DFT results

1. Co2NiCu2 (space group C2/m): PBEsol volume 10.8 Å³ per atom
2. B₂AsN (space group #115), at p = 4 GPa: PET-OMat-S (machine-learned potential) volume 9.5 Å³ per atom
3. yttrium sesquitelluride (space group #15): r2SCAN+rVV10 volume 34.6 Å³ per atom
4. Ba₂Pt₂Zn (space group #43): r2SCAN volume 26.0 Å³ per atom
5. zinc sulphide (space group #156): r2SCAN volume 19.6 Å³ per atom [observed: ZnS (16-layer polytype, P63mc): volume 19.78 Å³/atom (diffraction)]
6. BaNiFeF₇ (space group #9): r2SCAN+U volume 13.1 Å³ per atom
7. C₂₄H₁₄N₂ (space group #4): r2SCAN+rVV10 volume 10.1 Å³ per atom
8. Hf₂TiSe₃Te₃ (space group #156), +3% axial strain in the [112̄0] direction: r2SCAN+D3(BJ) volume 27.4 Å³ per atom
9. carbon (space group #227): WC volume 5.7 Å³ per atom [observed: volume 5.67 Å³/atom (diffraction)]
10. Cs₂LiLuI₆ (space group #139): SevenNet-0 (machine-learned potential) volume 42.9 Å³ per atom
11. C₁₂H₈Ag₂N₄ (space group #15): r2SCAN+rVV10 volume 10.0 Å³ per atom
12. TaNb₂Cr₂Mo (space group #65), +2.4% (010) biaxial strain: PBEsol volume 15.4 Å³ per atom
13. HfTe₃O₈ (space group #206): r2SCAN volume 15.2 Å³ per atom [observed: volume 14.99 Å³/atom (diffraction)]
14. Sr₂₀BiAu₇O₃₂ (space group #121): r2SCANh volume 15.2 Å³ per atom
15. β-manganese(II) sulfide: vdW-DF-cx volume 19.8 Å³ per atom [observed: volume 21.95 Å³/atom (diffraction)]
16. ordered PuBr₀.₅Cl₂.₅ (space group #6): r2SCAN+U volume 26.3 Å³ per atom
17. Ir3Pd5 (space group P4/mmm): vdW-DF2 volume 16.5 Å³ per atom
18. MnCuAl₂ (space group #123): r2SCAN volume 13.3 Å³ per atom
19. thortveitite-type manganese(II) pyrophosphate (space group #12): B3LYP volume 11.8 Å³ per atom [observed: volume 11.45 Å³/atom (diffraction)]
20. Ag₂CuSbTe₄ (space group #121): PBEsol volume 30.3 Å³ per atom
21. Cr₂GeVSe₆ (space group #146): r2SCAN volume 20.8 Å³ per atom
22. SrCaMgPSb (space group #36): r2SCAN volume 28.7 Å³ per atom
23. NiRhZnGa (space group #47): r2SCAN volume 12.7 Å³ per atom
24. GaAlAsSb (space group P3m1), at 4 GPa: MS2 volume 24.3 Å³ per atom